Computed values

Q: What does OFR2 give for Ta₂Ni₃ (P4/nmm) (ε_biax = +0.5% in the (001) plane)?
A: The density of states N(E) averaged over approximately EF ± 0.2 eV is 0.479 states/eV per atom.

Q: What does HSE give for Ba₂Cu₄Sn₃Bi (P-4m2)?
A: The formation enthalpy is -0.37 eV per atom.

Q: What does r2SCAN+rVV10 give for C₅H₁₁NO₂ (P2₁/c)?
A: The calculated bandgap is 6.27 eV.

Q: What does r2SCAN+rVV10 give for a BiPO₄(10-10) (P3₁21)/MgWO₄(11-1) (P2/c) junction?
A: The shortest interfacial contact distance is 2.01 Å.

Q: What does r²SCAN give for Zr₃Rh₂Si₄ (C2/m)?
A: The ε2^inter(3 eV) is 13 and the ε2^inter(5 eV) is 11.

Q: What does r²SCAN give for Ba₂Pt₄As₂P (I-4m2)?
A: The K0 is 106 GPa.

Q: What does r²SCAN give for ordered Sn₀.₂₅Ge₀.₇₅O₂ (Immm)?
A: The ΔE_hull is 42 meV per atom, the E_coh per atom is 4.92 eV per atom, the mass per unit volume is 6.42 g/cm³ and the formation energy with SOC is -1.786 eV per atom.

Task: estimate the r2SCAN with HSE06 band edges result for N on O's site in Ba4Sn3O10 (I4/mmm) (site 4c at 0 0.5 0).
Answer: (0/+) level relative to the valence band maximum 1.32 eV, (0/+) level's depth below the conduction band minimum 1.80 eV, (−/0) level relative to the valence band maximum 2.31 eV and (−/0) level's depth below the conduction band minimum 0.82 eV

Q: What does HSE give for BaCuAgGeS₃Se (P1) (remark: without LO-TO splitting)?
A: The highest optical phonon frequency at Γ is 391 cm^-1.

Task: estimate the r2SCAN, with a whole hole result for Gd₃AlO (Pm-3m).
Answer: σ_abs at the first O K-edge XAS peak (FCH) 0.758 Mb

Q: What does DFT-LDA give for a sheet of TeSe2 (R-3m) (3 layers)?
A: The cleavage energy Ecl is 0.26 J/m^2.

Q: What does MACE-MPA-0 (machine-learned potential) give for TaMo₃ (Immm) (shear strain of +3% between the [010] and [001] directions)?
A: The lowest optical-branch frequency at the BZ center (negative for an imaginary mode) is 154.7 cm^-1.

Q: What does r²SCAN give for AgCu2O4 (I41/a)?
A: The abs. cross section per particle volume (small sphere in water, 400–700 nm) is 17 μm²/μm³ and the abs. cross section per particle volume (small sphere in water, 700–1350 nm) is 5.0 μm²/μm³.

Q: What does HSE give for ordered CuGaTe₀.₅S₁.₅ (C2)?
A: The calculated bandgap is 1.81 eV.

Q: What does r2SCAN+U+rVV10 give for Na2CuMnI6 (R3)?
A: The Cu-site Vzz is 3.10 ×10²¹ V/m², the Cu quadrupolar asymmetry parameter ηQ is 0.00, the Cu quadrupolar coupling magnitude is 16.5 MHz, the max. NQR freq. (Cu) is 8.25 MHz, the Mn-site Vzz is 0.45 ×10²¹ V/m² and the Mn quadrupolar asymmetry parameter ηQ is 0.00.

Q: What does GGA-PBEsol give for Pd₅Co (P4/mmm) (remark: not the ground state)?
A: The elastic modulus C33 is 267.4 GPa, the elastic modulus C44 is 98.09 GPa, the highest Gamma-point phonon wavenumber of the calculated cell is 252.6 cm^-1, the largest atomic spin magnetic moment is 2.068 μB, the polycrystalline Poisson's ratio ν (Hill average) is 0.340 and the polycrystalline longitudinal elastic wave velocity vl is 5.105 km s⁻¹.

Task: estimate the r2SCAN + spin-orbit coupling result for rhombohedral Sb2Se3 (R-3m) (remark: The undoped crystal's own electrons and holes change the coefficient by 10 μV/K or more up to 10¹⁸ per cm³ at 300 K, up to 10¹⁹ at 600 K and up to 10²⁰ at 900 K, and the second set's often at heavier doping and lower temperature too. Those values hang on the gap, and on giving electrons and holes the same relaxation time. r2SCAN usually makes a gap too narrow. HSE06 gives these bands a gap of 0.19 eV).
Answer: thermopower S (undoped, T = 300 K) -42 μV K⁻¹

Q: What does r²SCAN give for NaMgIrH₄ (P2₁/m)?
A: The occupation n_5d per Ir atom is 8.3, the occupied Ir 5d band center relative to the valence band maximum is -2.94 eV, the occupation n_1s per H atom is 1.3 and the occupied H 1s band center relative to the valence band maximum is -5.01 eV.

Q: What does r²SCAN give for the (100) surface of ZnGaON (Pca21) (ending in ZnGaON over ZnGaON)?
A: The surface formation energy is 1.50 J/m^2.

Task: estimate the r2SCAN+U+rVV10 result for CoAuF6 (P-1).
Answer: elastic constant C11 76.1 GPa, elastic constant C12 17.4 GPa, elastic constant C13 35.6 GPa, elastic constant C22 39.9 GPa, elastic constant C23 23.8 GPa and elastic constant C33 66.9 GPa

Task: estimate the r²SCAN result for La₈IrCu₂ (C2/m).
Answer: ΔE_hull 44 meV per atom, E_coh per atom 4.43 eV per atom, mass per unit volume 6.69 g/cm³ and formation energy with SOC -0.206 eV per atom

Experiment gives GeSe (Pnma) a band gap of 1.2 eV (optical).
Q: What does HSE give for alpha-GeSe (Pnma)?
A: The calculated bandgap is 1.14 eV.

Q: What does r²SCAN give for Ir2In2Ga (Ibam)?
A: The reflectivity (450 nm) is 38 %, the reflectivity (550 nm) is 43 %, the reflectivity (633 nm) is 46 % and the reflectivity (650 nm) is 47 %.

Q: What does r2SCAN+U give for Sr₂Pb₂CuFeO₆ (Pmc2₁)?
A: The nearest-neighbour bond length d(Cu–O) is 1.84 Å, the nearest-neighbour bond length d(Fe–O) is 1.94 Å, the nearest-neighbour bond length d(Pb–O) is 2.16 Å and the nearest-neighbour bond length d(Sr–O) is 2.61 Å.

Task: estimate the r2SCAN+rVV10 result for LiTaWO6 (R3).
Answer: formation enthalpy -2.67 eV per atom

Q: What does r2SCAN+rVV10 give for Bi₂GaS₄Cl (C2/m)?
A: The nearest-neighbour bond length d(Ga–S) is 2.40 Å, the nearest-neighbour bond length d(Bi–S) is 2.66 Å and the nearest-neighbour bond length d(Bi–Cl) is 3.06 Å.

Q: What does r²SCAN give for BaMg₂Pb₂ (P4/nmm)?
A: The maximum ρλ over the transport axes is 487 ×10⁻¹⁶ Ω m².

Q: What does r2SCAN+rVV10 give for La₄GaTe₃ (P2/c)?
A: The maximum ρλ over the transport axes is 41.2 ×10⁻¹⁶ Ω m².

Task: estimate the GGA-PBEsol result for Ti₂Li (I4/mmm) (constrained to the Ti₂Ag lattice).
Answer: lowest optical-branch frequency at the BZ center (negative for an imaginary mode) 229.8 cm^-1

Q: What does r²SCAN give for Pd4Ag3Al (I4/mmm)?
A: The reflectivity (450 nm) is 55 %, the reflectivity (550 nm) is 60 %, the reflectivity (633 nm) is 60 % and the reflectivity (650 nm) is 60 %.

Task: estimate the r2SCAN+U result for Sr10FeRu4O20 (I4/m) (remark: without LO-TO splitting).
Answer: highest optical phonon frequency at Γ 750 cm^-1

Task: estimate the r2SCAN+rVV10 shifted to the HSE06 gap result for Rb₂DyErSe₄ (P2/m) (remark: 4f levels left out).
Answer: calculated absorption onset energy minus bandgap 0.79 eV, direct optical absorption onset E_onset at 10 μm⁻¹ 3.58 eV, direct optical absorption coefficient α at λ = 589 nm 0.00 per μm and limiting efficiency of a 0.5-micrometre-thick solar cell based on the direct absorption spectrum 1.1 %